{"formula": "NiAs-type barium oxide", "xc": "r²SCAN", "basal-plane (⊥ c) lattice thermal conductivity at T = 300 K [W/m-K]": 4.433, "experiment": "BaO (Fm-3m): thermal conductivity 2.3 W/(m K) (300 K)"}
{"formula": "LiNbO3-type lithium tantalate", "case": "at 15 GPa", "xc": "GGA-PBEsol", "remark": "doubtful", "basal-plane (⊥ c) lattice thermal conductivity at T = 300 K [W/m-K]": 9.388, "experiment": "LiTaO3 (R3c) at ambient pressure: thermal conductivity 4.2 W/(m K) (single crystal)"}